{"compound": "C7H4BrNSe", "space_group": "P21", "method": "r²SCAN+D3(BJ)-ATM", "calculated minimum vertical band gap [eV]": 2.440}
{"compound": "Sn2Ge2S3Se", "space_group": "No. 8", "method": "HSE06", "calculated minimum vertical band gap [eV]": 0.207}
{"compound": "AuTlI4", "space_group": "No. 12", "system": "under an applied pressure of 2 GPa", "method": "HSEsol", "calculated minimum vertical band gap [eV]": 0.750, "median photon energy hν for optical transitions [eV]": 2.424}
{"compound": "Sc3InN4 (100)", "space_group": "No. 59", "system": "t_film = 8.0 Å", "method": "HSE06", "calculated minimum vertical band gap [eV]": 0.515}
{"compound": "SrTa2O6", "space_group": "No. 162", "system": "biaxially strained by +1.2% in the (10-10) plane", "method": "r²SCANh", "calculated minimum vertical band gap [eV]": 5.814, "experimental value": "unstrained SrTa2O6 (orthorhombic, Pnma): band gap = 4.4 eV"}
{"compound": "AlB2PAs2", "space_group": "No. 44", "system": "ε_[010] = +3.6%, uniaxial", "method": "HSEsol", "calculated minimum vertical band gap [eV]": 1.713}
{"compound": "Zn2PBr", "space_group": "No. 122", "system": "ε_[001] = -0.5%, uniaxial", "method": "TASK", "calculated minimum vertical band gap [eV]": 3.539}
{"compound": "BaIn2TeSe3", "space_group": "C2", "system": "-3% biaxial strain in the (100) plane, other dimensions held", "method": "HISS+SOC", "calculated minimum vertical band gap [eV]": 2.736}
{"compound": "InAl3P2As2", "space_group": "No. 160", "system": "under an applied pressure of 6 GPa", "method": "AM05", "calculated minimum vertical band gap [eV]": 1.964}
{"compound": "WMoS4", "space_group": "No. 187", "method": "HSE06+D3(BJ)", "calculated minimum vertical band gap [eV]": 2.076, "experimental value": "WMoS4 (alloy, P63/mmc): smallest direct gap = 1.92 eV (80 K, reflectance)"}
{"compound": "Ge2CdBr6", "space_group": "No. 162", "method": "HSE06", "calculated minimum vertical band gap [eV]": 3.332}
{"compound": "Cs2ScI5", "space_group": "No. 123", "method": "LAK", "calculated minimum vertical band gap [eV]": 2.278}
{"compound": "InGa3Al2N6", "space_group": "No. 25", "method": "LDA", "calculated minimum vertical band gap [eV]": 1.595}
{"compound": "CsRbCaCl4", "space_group": "No. 107", "method": "r2SCAN", "calculated minimum vertical band gap [eV]": 5.784}
{"compound": "ZnWO4", "space_group": "P2/c", "system": "-1% uniaxial strain along [010]", "method": "HSE06", "calculated minimum vertical band gap [eV]": 4.568, "energy relative to the unstrained structure [meV/atom]": 0.470, "uniaxial normal stress (compression negative) [GPa]": -1.388}
{"compound": "Al2AsSb", "space_group": "R3m", "system": "+1% uniaxial strain along [11-20]", "method": "PBEsol", "calculated minimum vertical band gap [eV]": 0.344}
{"compound": "SiO2", "space_group": "No. 4", "method": "HISS", "calculated minimum vertical band gap [eV]": 8.425, "experimental value": "SiO2 (P42/mnm): optical gap = 8.75 eV (single crystal, 290 K, optical absorption threshold)"}
{"compound": "Zn2SeTe", "space_group": "No. 160", "system": "+3% biaxial strain in (0001), no Poisson relaxation", "method": "r²SCAN0", "calculated minimum vertical band gap [eV]": 2.371, "experimental value": "unstrained ZnSe0.5Te0.5 (alloy, F-43m): band gap = 2.12 eV"}
{"compound": "Ag2TiBr6", "space_group": "No. 148", "method": "r2SCAN", "calculated minimum vertical band gap [eV]": 1.146}
{"compound": "Cs2Al2P2S (010)", "space_group": "No. 12", "system": "t_film = 9.9 Å", "method": "TM", "calculated minimum vertical band gap [eV]": 1.778}
{"compound": "Ge2SeTe", "space_group": "R3m", "system": "+3% biaxial strain in the (0001) plane, other dimensions held", "method": "rev-vdW-DF2", "calculated minimum vertical band gap [eV]": 1.053}
{"compound": "CuCN", "space_group": "No. 183", "method": "HSE06+D3(BJ)", "calculated minimum vertical band gap [eV]": 2.676}
{"compound": "Al6P2As3Sb", "space_group": "No. 156", "method": "PBEsol", "calculated minimum vertical band gap [eV]": 0.460}
{"compound": "In2Ga2Al3Sb7", "space_group": "No. 160", "method": "PBE0-1/3+SOC", "calculated minimum vertical band gap [eV]": 1.451}